Calculations on alpha-strontium orthophosphate with rev-vdW-DF2 yield a lattice constant a of 5.395 Å and a lattice constant c of 19.834 Å. In the lab, Sr3(PO4)2 (R-3m) shows a = 5.39, c = 19.79 Å. Calculations on LiNaTe$_2$Zn [No. 156] with r2SCAN meta-GGA yield a lattice constant a of 4.463 Å, a lattice constant c of 7.610 Å, a density of 4.434 g/cm³ and a mean distance to the nearest neighbour of 2.768 Å. With HSE06 hybrid DFT, we obtain for FeRbSe$_2$ [No. 15] a lattice constant a of 7.645 Å, a lattice constant b of 12.32 Å, a lattice constant c of 5.825 Å, a density of 3.924 g/cm³, a mean distance to the nearest neighbour of 2.694 Å and a β of the conventional cell of 112.6 °. Experimentally, it has a = 7.476, b = 12.1, c = 5.666 Å (295 K, powder X-ray diffraction, on the paper's own axes). Calculations on α-BeH2 [Ibam] with DFT (PBE) yield a lattice constant a of 4.147 Å and a lattice constant b of 8.968 Å. As measured, it has a = 4.16, b = 9.082, c = 7.707 Å (diffraction, on the paper's own axes). Calculations on Al$_5$CuNi$_2$Ti$_2$ [No. 127] with r2SCAN meta-GGA yield a lattice constant a of 8.695 Å, a lattice constant c of 3.752 Å, a density of 4.818 g/cm³, a mean distance to the nearest neighbour of 2.460 Å and a shortest distance between two atoms of 2.354 Å. With r2SCAN meta-GGA, we obtain for Ga4P3Bi [I-42m] a lattice constant a of 5.665 Å, a lattice constant c of 11.29 Å, a density of 5.322 g/cm³ and a mean distance to the nearest neighbour of 2.410 Å. Calculations on Ru substituting for Rh in K2NaRhF6 [Fm-3m] (1 in 4) with r2SCAN meta-GGA yield a lattice constant a of 8.340 Å, a mean distance from the doped site to its 6 nearest neighbours of 1.991 Å and a change in volume per atom of 0.306 %. Calculations on Ag$_2$GeS$_3$ [No. 36] with HSE06 hybrid DFT yield a lattice constant a of 11.95 Å, a lattice constant b of 7.057 Å, a lattice constant c of 6.439 Å, a density of 4.705 g/cm³, a mean distance to the nearest neighbour of 2.311 Å and a shortest distance from Ag to its first shell of neighbours of 2.538 Å. Measurements on Ag2GeS3 (Cmc21) find a = 11.791, b = 7.079, c = 6.344 Å (diffraction, on the paper's own axes) and a density of 4.82 g/cm³ (orthorhombic, experimental). With r2SCAN meta-GGA, we obtain for Pd6CuAuIn2 [P-1] (+0.8% biaxial strain in the (001) plane) a lattice constant a of 4.763 Å, a lattice constant b of 7.698 Å, a lattice constant c of 9.410 Å, a density of 11.78 g/cm³, a mean distance to the nearest neighbour of 2.709 Å and a shortest distance from Cu to its first shell of neighbours of 2.664 Å. With r2SCAN meta-GGA, we obtain for a calcium substitutional on silver (Ca$_{Ag}$) in Ag$_3$Pt [No. 221] (1 in 24) a lattice constant a of 4.069 Å, a mean distance from the doped site to its 12 nearest neighbours of 2.921 Å and a change in volume per atom of 1.304 %. Calculations on In$_7$P$_6$Sb [No. 160] with r2SCAN meta-GGA yield a lattice constant a of 4.238 Å, a lattice constant c of 72.92 Å, a density of 4.881 g/cm³, a mean distance to the nearest neighbour of 2.573 Å, a shortest distance from P to its first shell of neighbours of 2.541 Å and a longest distance from P to its first shell of neighbours of 2.581 Å. Calculations on AuCu3-type LaPd$_3$ with vdW-DF2 yield a lattice constant a of 4.390 Å. Experiment gives LaPd3 (Pm-3m) a = 4.234 Å (diffraction). With HSE06+D3, we obtain for HCl (hydrogen chloride) [No. 62] (at 3 GPa) a lattice constant a of 4.940 Å, a lattice constant b of 5.462 Å, a lattice constant c of 4.612 Å, a density of 1.946 g/cm³, a mean distance to the nearest neighbour of 1.300 Å and a shortest distance from Cl to its first shell of neighbours of 1.300 Å. Measurements on HCl (β, Fm-3m) at ambient pressure find a density of 1.47 g/cm³ (107 K). Calculations on In$_2$NZr$_6$ [No. 123] (+1% uniaxial strain along [110]) with r2SCAN meta-GGA yield a lattice constant a of 4.509 Å, a lattice constant c of 8.946 Å, a density of 7.221 g/cm³, a mean distance to the nearest neighbour of 2.663 Å, a shortest distance from Zr to its first shell of neighbours of 2.255 Å and a longest distance from Zr to its first shell of neighbours of 3.208 Å. With B3LYP, we obtain for alpha-anhydrous borax [No. 2] a lattice constant a of 6.597 Å, a lattice constant b of 8.785 Å, a lattice constant c of 10.593 Å, a cell angle α of 93.22 degrees, a cell angle β of 94.30 degrees and a cell angle γ of 90.84 degrees. With r2SCAN meta-GGA, we obtain for Sc2MnCuSi4 [Amm2] (-1.2% biaxial strain in the (001) plane) a lattice constant a of 6.102 Å, a lattice constant b of 3.877 Å, a lattice constant c of 9.581 Å, a density of 4.700 g/cm³, a mean distance to the nearest neighbour of 2.456 Å and a shortest distance from Si to its first shell of neighbours of 2.336 Å. With DFT (PBEsol), we obtain for Hf substituting for Al in inverse Heusler Mn2CoAl [F-43m] (1 in 8) (remark: doubtful) a lattice constant a of 5.685 Å, a mean distance from the doped site to its 8 nearest neighbours of 2.506 Å and a change in volume per atom of 2.110 %. With B3LYP, we obtain for AlB2-type terbium diboride a lattice constant a of 3.316 Å and a lattice constant c of 3.932 Å. Measurements on it find a = 3.29, c = 3.878 Å (AlB2 type). Calculations on zircon-type erbium orthophosphate with LAK yield a lattice constant a of 6.861 Å and a lattice constant c of 6.007 Å. Experimentally, it has a = 6.851, c = 5.997 Å (diffraction). With HSE06+D3, we obtain for B19 PtTi a lattice constant a of 4.520 Å, a lattice constant b of 2.715 Å and a lattice constant c of 4.770 Å. Experiment gives it a = 4.592, b = 2.761, c = 4.838 Å (powder, on the paper's own axes). With optB88-vdW, we obtain for tetragonal silver thiogallate a lattice constant a of 5.789 Å and a lattice constant c of 10.510 Å. Measurements on it find a = 5.757 Å. Calculations on a tungsten substitutional on iridium (W$_{Ir}$) in A15 IrNb$_3$ (1 in 8) with r2SCAN meta-GGA yield a lattice constant a of 5.157 Å, a mean distance from the doped site to its 12 nearest neighbours of 2.883 Å and a change in volume per atom of 0.400 %. Calculations on AgGdOSe [No. 129] with DFT (PBEsol) yield a lattice constant a of 3.947 Å, a lattice constant c of 9.184 Å, a density of 8.359 g/cm³, a mean distance to the nearest neighbour of 2.507 Å, a shortest distance from Se to its first shell of neighbours of 2.740 Å and a longest distance from Se to its first shell of neighbours of 2.740 Å. With rev-vdW-DF2, we obtain for calcite-type gallium borate a lattice constant a of 4.612 Å and a lattice constant c of 14.271 Å. When it is measured, a = 4.566, c = 14.176 Å (100 K, diffraction). With r2SCAN meta-GGA, we obtain for CdSnAsSb [Cm] a lattice constant a of 7.752 Å, a lattice constant b of 4.476 Å, a lattice constant c of 7.745 Å, a density of 5.608 g/cm³, a mean distance to the nearest neighbour of 2.662 Å and a mean distance from As to its 4 nearest neighbours of 2.613 Å. Calculations on a tellurium substitutional on phosphorus (Te$_{P}$) (6-fold site) in KP (potassium monophosphide) [No. 19] (1 in 16) with HSE06 hybrid DFT yield a lattice constant a of 6.185 Å, a lattice constant b of 6.603 Å, a lattice constant c of 11.53 Å and a change in volume per atom of 4.168 %. With AM05, we obtain for β-germanium(IV) nitride a lattice constant a of 8.052 Å and a lattice constant c of 3.081 Å. In the lab, Ge3N4 (P63/m) shows a = 8.038, c = 3.074 Å (powder). With HSE06 hybrid DFT, we obtain for Al$_3$CuGaInO$_8$ [No. 160] a lattice constant a of 5.811 Å, a lattice constant c of 14.54 Å, a density of 5.355 g/cm³, a mean distance to the nearest neighbour of 1.932 Å, a shortest distance from O to its first shell of neighbours of 1.891 Å and a longest distance from O to its first shell of neighbours of 2.043 Å. Calculations on a gold substitutional on gallium (Au$_{Ga}$) in zinc-blende gallium(III) nitride [No. 216] (1 in 16) with r2SCAN meta-GGA yield a lattice constant a of 4.529 Å, a mean distance from the doped site to its 4 nearest neighbours of 2.179 Å and a change in volume per atom of 2.079 %. Calculations on ScAu4Zn3 [P4/mmm] with r2SCAN meta-GGA yield a lattice constant a of 4.510 Å and a lattice constant c of 6.520 Å. With r2SCAN meta-GGA, we obtain for AgCuMgY [No. 216] a lattice constant a of 6.805 Å. Calculations on a bismuth substitutional on lead (Bi$_{Pb}$) in cheremnykhite (O$_{14}$Pb$_3$TeV$_2$Zn$_3$) (1 in 6) with r2SCAN meta-GGA yield a lattice constant a of 8.588 Å, a lattice constant c of 5.206 Å, a mean distance from the doped site to its 2 nearest neighbours of 2.295 Å and a change in volume per atom of -0.764 %.